Calculations on TiSi (space group Fm-3m) with GGA-PBEsol (remark: doubtful) yield an electron-phonon coupling constant λ of 0.303.
Calculations on a 2D sheet of 1T-TiTe₂ (space group P3̄m1) (1 layer) with DFT-LDA yield a cleaving energy of 0.33 J/m2.
Calculations on zinc-blende GaP (space group F4̄3m) with HSE06@PBE yield a theoretical energy band gap of 2.25 eV. In experiments on it, the band gap is 2.25 eV (p-type).
Calculations on HfTiN₂ (space group P4/nmm) (2 + 2 superlattice) with GGA-PBE yield an atomic volume of 10.8 A^3/atom.
Calculations on FeWN₂ (space group P6₃/mmc) with r²SCAN yield a net magnetization of 0.00 T, an abs((N_↑ − N_↓)/(N_↑ + N_↓)) at E_F of 0.0 % and an energy advantage of parallel spin alignment over the best alternative arrangement of -39 meV per magnetic atom.
With HSE, we obtain for Rb₂NaAs (space group P6₃/mmc) a theoretical smallest direct band-gap energy E_g,dir of 0.70 eV.
Calculations on LuTiO3 (space group Pnma) with r2SCAN+U+rVV10 yield a D_calc of 8.05 g/cm3 and an energy above the convex hull of competing phases of -27 meV/atom.
With GGA-PBEsol, we obtain for Pb₂MgS₃ (space group P3̄m1) an electron effective mass m* of 0.27 m_e.
Calculations on HgCd₂SSe₂ (space group Imm2) with PET-OMat-S (machine-learned potential) yield an atomic volume of 28.9 A^3/atom.
With r2SCAN+U, we obtain for Li₃TiV₂O₆ (space group C2/m) a D_calc of 4.08 g/cm3 and an energy above the convex hull of competing phases of 9 meV/atom.
Calculations on Cs₄CaCl₆ (space group R3̄c) with r2SCAN+rVV10 yield a D_calc of 3.28 g/cm3, an energy above the convex hull of competing phases of 10 meV/atom and a cohesive energy of the solid of 3.69 eV atom⁻¹.
With rSCAN, we obtain for the (100) surface of rutile TiO2 (space group P42/mnm) (6.9 Å film) a surface ionisation energy of 8.26 eV. Measurements on TiO2 (P42/mnm) find a surface ionisation energy of 8 eV ((110) face).
With r²SCAN, we obtain for NaLa₂RhO₆ (space group P2₁/c) (remark: the magnetic order is undecided) a total magnetic moment per atom of 0.20 Bohr magnetons per atom.
Calculations on LuRhCl₆ (space group P312) with HSE yield a theoretical energy band gap of 3.43 eV.
Calculations on BaSrCd₄As₄ (space group C2/m) with GGA-PBE yield an incompressibility of 46 GPa.
With r²SCAN, we obtain for Cd2(CN2)F2 (space group P2/m) an energy above the convex hull of competing phases of 47 meV/atom.
With HSE, we obtain for HAsO₂ (space group Pna2₁) a theoretical energy band gap of 5.16 eV.
With r2SCAN+U, we obtain for MoP2O8 (space group C2) a total magnetic moment per atom of 0.00 Bohr magnetons per atom.
Calculations on LiBiS2 (space group I41/amd) with r²SCAN yield an electronic contribution to the dielectric constant of 15.60.
With GGA-PBEsol, we obtain for Na2IF (space group P4/mmm) an incompressibility of 21 GPa.
With G0W0@r2SCAN, we obtain for Ra2CdAs2 (space group Ibam) (start: r²SCAN) a minimum over k of E_c(k) − E_v(k) in r2SCAN-based G0W0 of 1.46 eV and a difference between the direct and fundamental band gaps (G0W0 from r2SCAN) of 0.07 eV.
With r²SCAN, we obtain for LaRuN (space group P4₂/mmc) an enthalpy of formation of -0.82 eV atom⁻¹.
Calculations on MoSb (space group P6̄m2) with GGA-PBEsol yield an atomic volume of 19.3 A^3/atom.
Calculations on Ba2Mg3MnSb4 (space group P3m1) with r2SCAN+rVV10 yield an energy separation between the highest and second-highest valence bands at the VBM k-point of 0.14 eV, a minimum energy separation to the next conduction band for states near the CBM of 0.03 eV, a closest approach in energy of the top valence band to the next lower band around the VBM of 0.07 eV, an absolute CBM offset between spin channels of 0.00 eV and a depth of the highest opposite-spin valence state below the valence band maximum of 0.00 eV.